Calculated properties

Cs$_{2}$CdS$_{2}$ (Ibam, #72), -0.8% (010) biaxial strain by DFT (r2SCAN) → a-axis lattice constant 7.370 Å, b lattice parameter 14.12 Å, length of lattice vector c 6.712 Å, mass density 4.206 g/cm³, average nearest-neighbour interatomic distance 2.974 Å, shortest bond length from Cs to its first coordination sphere 3.563 Å
La2AgSi3 (Fmmm), Lu substituting for La (next to 4 Ag and 8 Si), 1 in 8 by DFT (r2SCAN) → a-axis lattice constant 8.369 Å, b lattice parameter 8.792 Å, length of lattice vector c 14.47 Å, average distance from the dopant site to its 12 nearest neighbors 3.234 Å, volume change per atom -2.011 %
VMoGe$_{4}$ (C2/m, #12) by DFT (r2SCAN) → a-axis lattice constant 8.828 Å, b lattice parameter 3.292 Å, length of lattice vector c 6.570 Å, mass density 8.197 g/cm³, average nearest-neighbour interatomic distance 2.654 Å, conventional unit-cell parameter β 111.8 deg
RuIn$_{3}$ (P4$_{2}$/mnm, #136) by hybrid DFT (HSE06) → a-axis lattice constant 7.007 Å, length of lattice vector c 7.267 Å, mass density 8.294 g/cm³, average nearest-neighbour interatomic distance 2.664 Å, shortest bond length from Ru to its first coordination sphere 2.649 Å, distance from ruthenium to the furthest atom in its first coordination sphere 3.079 Å [experiment: a = 6.995, c = 7.236 Å (powder X-ray diffraction)]